When BaCa4Cu2N4 (P4/ncc) is measured, the volume is 19.39 Å³/atom (diffraction). Calculations on BaCa4Cu2N4 (P4/ncc) with HSE06 yield an atomic volume of 19.2 A^3/atom.
In experiments on ReO3 (Pm-3m), the volume is 13.02 Å³/atom (diffraction). Calculations on ReO3 (P6322) with r2SCAN yield an atomic volume of 11.3 A^3/atom.
Calculations on AgCu3Ga3 (I4mm, No. 107) with HSE06 yield an atomic volume of 14.6 A^3/atom.
Calculations on a random alloy of AlTa0.75Nb0.25O4 (C2/m, No. 12) with r2SCAN yield an atomic volume of 11.8 A^3/atom.
In experiments on Tb2Ti3Si4 (P41212), the volume is 17.55 Å³/atom (diffraction). With r2SCAN, we obtain for Tb2Ti3Si4 (P4_12_12, No. 92) an atomic volume of 18.0 A^3/atom.
Calculations on Tl2HgSiSe4 (I-42m) (at 2 GPa) with LDA yield an atomic volume of 23.8 A^3/atom.
Calculations on B5N3PAs (Imm2, No. 44) (ε_biax = +3% in the (100) plane) with GFN1-xTB (tight binding) yield an atomic volume of 8.8 A^3/atom.
Calculations on calcium magnesium oxide (Pmmn, No. 59) with PBEsol yield an atomic volume of 11.6 A^3/atom.